Calculated properties

r²SCAN+rVV10 run on ordered Cs0.4K0.6ZnAs in P-6m2, hexagonal finished: formation energy from the elements = -0.58 eV/atom
r²SCAN+D3(BJ) run on rocksalt BaS finished: effective mass of electrons = 0.43 m_e
r²SCAN+U, with Eu²⁺ and U = 5 eV run on Eu2Pd5Cu in P4/mmm, tetragonal finished: r2SCAN+U energy of the lowest unoccupied 4f state = 9.3 eV, energy position of the topmost occupied 4f state from r²SCAN+U = -0.5 eV
PBEsol run on bcc Nb, under 3 GPa finished: bulk elastic modulus = 192 GPa [experiment: Nb (Im-3m) at ambient pressure: bulk modulus = 175.7 GPa (isothermal, diamond anvil cell XRD)]
r²SCAN0 run on SnPtS2Se2 in Pm, monoclinic finished: computed energy band gap = 1.56 eV
r²SCAN run on MgGe3Te4 in R3m, rhombohedral finished: formation energy from the elements = -0.26 eV/atom
r²SCAN+rVV10 run on ordered Cs2.5Na0.5As in R-3m, rhombohedral finished: formation energy from the elements = -0.46 eV/atom
r²SCAN+rVV10 run on Hg2Sb3I in C2/c finished: theoretical density = 7.60 g/cm³, energy relative to the most stable decomposition products = -13 meV per atom, cohesive energy per atom = 2.01 eV/atom
PBE run on ZrNi3 in R-3m, rhombohedral finished: theoretical density = 8.42 g/cm³, energy relative to the most stable decomposition products = 7 meV per atom, cohesive energy per atom = 5.59 eV/atom, density of states at the Fermi level = 0.29 per eV per atom [experiment: ZrNi3 (P63/mmc): density = 8.3 g/cm³]
r²SCAN with the coupling to phonons run on RhBe5 in F-43m finished: Sommerfeld constant γ from r2SCAN = 5.12 mJ/(mol K²)
PBEsol run on hexagonal Na3P in P63/mmc, +2% biaxial strain in the (0001) plane finished: wavenumber of the lowest-lying optical phonon at the Brillouin zone centre (negative if imaginary) = 87.99 cm-1
PBE run on ZnCdSn2O6 in R3 finished: average volume per atom = 12.7 Å³/atom
r²SCAN+rVV10 run on BaTlGeH in P3m1, trigonal finished: total magnetic moment per atom = 0.00 μ_B/atom
r²SCAN run on ZrTaSi2 in Immm, orthorhombic (remark: doubtful: it includes the strain energy of another functional's geometry) finished: formation energy from the elements = -0.36 eV/atom
PBEsol run on VSi3 in I4/mmm, tetragonal finished: wavenumber of the lowest-lying optical phonon at the Brillouin zone centre (negative if imaginary) = 99.67 cm-1
PBEsol run on beta-Sn in I41/amd, tetragonal, under 2 GPa finished: room-temperature resistivity = 8.4 μΩ cm [experiment: Sn (body-centered tetragonal, I41/amd) at ambient pressure: resistivity = 11 μΩ cm (293 K)]
HSEsol run on NaBeSb in P4/nmm finished: total magnetic moment per atom = 0.00 μ_B/atom
CHGNet 0.3.0+D3(BJ) (machine-learned potential) run on 24H-CdI2 in P3m1, trigonal, 2D slab, 2-layer slab finished: cleavage energy E_cl = 0.22 J/m²
an optimally tuned hybrid with spin-orbit coupling run on LiLa2AsO6 in R-3, rhombohedral finished: computed energy band gap = 6.49 eV
PBE run on CaF2-type NiSi2 finished: average volume per atom = 13.5 Å³/atom [experiment: volume = 13.17 Å³/atom (diffraction)]
r²SCAN run on Na3YO3 in Pm-3m, cubic finished: theoretical density = 3.41 g/cm³, energy relative to the most stable decomposition products = 20 meV per atom, cohesive energy per atom = 4.57 eV/atom
r²SCAN+U run on Fe3VO6 in C2/m, monoclinic finished: μ_0M = 0.21 T, energy of the lowest non-ferromagnetic order relative to the ferromagnetic state = -142.2 meV per magnetic atom
PBEsol run on antifluorite Rh2P finished: N(E) within ~0.2 eV of E_F = 0.310 states/eV per atom, mean carrier speed at the Fermi energy = 8.758 10⁵ m/s, shear modulus (VRH average) = 96.23 GPa, E_VRH = 256.5 GPa, c11 = 526.5 GPa, c12 = 120.8 GPa
PBEsol run on antifluorite Na2Se in Fm-3m finished: theoretical density = 2.664 g/cm³, mean nearest-neighbor separation = 2.935 Å, a-axis length = 6.779 Å, average of the 4 shortest interatomic distances from the Na site = 2.935 Å [experiment: density = 2.625 g/cm³ (C1), a = 6.809 Å (antifluorite)]
r²SCAN run on SrOI2 in R3m, rhombohedral finished: average volume per atom = 32.4 Å³/atom
PET-OMAD-S (machine-learned potential) run on Rb2ClF in P4/mmm finished: average volume per atom = 29.8 Å³/atom
MACE-MPA-0 (machine-learned potential) run on HfTiNbN3 in I4mm, tetragonal finished: wavenumber of the lowest-lying optical phonon at the Brillouin zone centre (negative if imaginary) = 92.50 cm-1
EAM (force field) run on CsCl-type MgAu, [001] axis strained uniaxially by -1.6% finished: wavenumber of the lowest-lying optical phonon at the Brillouin zone centre (negative if imaginary) = 249.3 cm-1
PBE run on Y2Cu2In in P4/mbm finished: average volume per atom = 21.4 Å³/atom
derived from the RPA on formation and cohesion (on PBEsol's orbitals) run on B2 NiBe finished: RPA heat of formation per unit mass = 1.242 kJ/g
r²SCAN run on DyCuF6 in I4/m, tetragonal finished: average volume per atom = 15.8 Å³/atom
PBEsol run on O3-NaRhO2, under biaxial strain of -3% in the (0001) plane finished: effective mass of electrons = 0.76 m_e